## trigonal Ce2H2IBr3 in No. 156
r2SCAN+rVV10 shifted to the HSE06 gap results
n(E ⊥ c) at 589 nm: 1.96
index of refraction for c-polarized light (589 nm): 1.91

## tetragonal Pd4Cu3Al2 (105) surface in No. 139
r2SCAN results
surface energy γ: 1.71 J/m2

## rhombohedral Mn2AlCr3Se8 in No. 166
r2SCAN+rVV10 results
maximum local magnetic moment: 4.22 μB
net magnetization: 0.74 T
energy by which FM order is favored over the best competing order: 2 meV per magnetic atom

## monoclinic Tl8Po3 in No. 12
r2SCAN+rVV10 results
resistivity × MFP, worst axis: 68.5 ×10⁻¹⁶ Ω m²

## triclinic ScSbS2 in No. 1
HSE06 results
calculated minimum vertical band gap: 1.896 eV
directional harmonic mean hole mass ⟨1/m_h*⟩⁻¹: 0.433 m_e

## BaMg2Ga2N4 in Cm
r2SCAN results
remark: without LO-TO splitting
top zone-centre optical mode: 686 1/cm

## orthorhombic antimony selenoiodide in No. 62
r2SCAN+rVV10 results
formation energy relative to the convex hull: 0.0 meV/atom
cohesive energy: 2.68 eV atom⁻¹
mass per unit volume: 5.66 g/cm3
formation energy with SOC: -0.353 eV atom⁻¹
expt.: density = 5.88 g/cm³ (298 K, X-ray), formation enthalpy = -77.31 kJ/mol, or -0.2671 eV/atom (powder, 298 K, electromotive force)

## rhombohedral LaScSe2 in No. 166
r2SCAN results
elastic stiffness constant C11: 124 GPa
elastic stiffness constant C12: 38.4 GPa
elastic stiffness constant C13: 70.6 GPa
elastic stiffness constant C33: 106 GPa
elastic stiffness constant C44: 62.4 GPa
elastic stiffness constant C14: 26.9 GPa

## triclinic C7H8AuBrN2 in No. 2
r2SCAN+rVV10 results
average net Bader charge per N atom: -1.33 e
average net Bader charge per Au atom: 0.15 e
average net Bader charge per C atom: 0.30 e
average net Bader charge per Br atom: -0.50 e

## triclinic C16H12N2O4PbS in No. 2
HSE06 results
calculated min. direct gap: 3.11 eV
calculated band gap including spin-orbit coupling: 3.08 eV
calculated direct gap E_g,dir with spin-orbit coupling included: 3.11 eV

## tetragonal Cs2PuI2Br4 in No. 139
HSE06 results
calculated min. direct gap: 1.84 eV

## Na3Np3ZrS8 in R-3m
r2SCAN results
V_zz at the Na nucleus: -0.181 ×10²¹ V/m²
η_Q(Na): 0.49
size of the Na NMR quadrupolar coupling C_Q: 0.455 MHz
highest nuclear quadrupole resonance frequency of sodium: 0.236 MHz
V_zz at the Zr nucleus: 0.59 ×10²¹ V/m²
η_Q(Zr): 0.00

## triclinic scandium(III) selenide in No. 2
r2SCAN shifted to the HSE06 gap results
n_∞: 2.79
electronic part of the relative permittivity (ε_el): 7.79
real refractive index (589 nm): 3.22
optical anisotropy Δn in the long-wavelength limit: 0.051
refractive-index anisotropy at 589 nm: 0.056
photon energy at which the direct absorption coefficient reaches 1 μm⁻¹: 2.38 eV

## orthorhombic RhSbS in No. 31
r2SCAN results
atomic volume: 19.3 Å³/atom

## tetragonal Pd2Co3Pt2Ni in No. 119, -0.75% (100) biaxial strain
HSE06 results
remark: doubtful: the cells may differ in a second way, such as a distortion that only some of them made, so their differences needn't come from the stated change
average DOS within approximately ±0.2 eV of the Fermi level: 0.310 states/eV per atom

## rhombohedral CuVS2 in No. 160
r2SCAN results
modulus of rigidity (G): 57.5 GPa
Young's modulus (Y): 143 GPa
Poisson ratio: 0.24
mass per unit volume: 4.82 g/cm3
bulk modulus −V(∂P/∂V): 87.5 GPa
universal anisotropy index A^U: 0.51

## monoclinic ordered Hg0.5Zn0.5Se in No. 8, holes in the valence band
r2SCAN+SOC results
remark: The undoped crystal's own electrons and holes change the coefficient by 10 μV/K or more up to 10¹⁸ per cm³ at 600 K and up to 10¹⁹ at 900 K, and the second set's often at heavier doping and lower temperature too. Those values, of which some even have their sign reversed, hang on the gap, and on giving electrons and holes the same relaxation time. r2SCAN usually makes a gap too narrow. HSE06 gives these bands a gap of 0.84 eV
thermoelectric power (TEP) at 900 K with doping of 1e+18 per cubic centimetre: -125 μV K⁻¹
thermoelectric power (TEP) at 900 K with doping of 1e+19 per cubic centimetre: 272 μV K⁻¹
thermoelectric power (TEP) at 900 K with doping of 1e+20 per cubic centimetre: 266 μV K⁻¹
thermoelectric power (TEP) at 900 K with doping of 1e+21 per cubic centimetre: 121 μV K⁻¹

## TaCu3Po4 in P-43m, (311) surface
r2SCAN results
remark: perhaps lowered by a distortion
surface energy γ: 0.43 J/m2

## VAu2 on O-terminated diamond(001)
r2SCAN results
specific interface energy γ_i: -2.52 J/m2

## orthorhombic sodium monophosphide in No. 19, selenium atom occupying a phosphorus lattice site, site at 0.15 0.18 0.12, multiplicity 4, Wyckoff letter a
r2SCAN with HSE06 band edges results
ε(1+/0) − E_v: 0.69 eV
donor ionization energy (1+/0): 0.86 eV
acceptor ionization energy (0/1−): 1.10 eV
E_c − ε(0/1−): 0.45 eV
ε(1−/2−) − E_v: 1.41 eV
E_c − ε(1−/2−): 0.14 eV

## C10H8B2N4F4 in C2/m
r2SCAN+rVV10 results
conduction-band effective mass: 1.10 m_e

## trigonal AcScTeO6 in No. 149
PBEsol results
formation energy from the elements: -2.57 eV atom⁻¹

## C4H7AsO2S2 in Fdd2
r2SCAN+rVV10 results
energy spacing of the two uppermost valence bands: 0.00 eV

## tetragonal MgY3Al2 in No. 123
r2SCAN+SOC results
atomic volume: 24.7 Å³/atom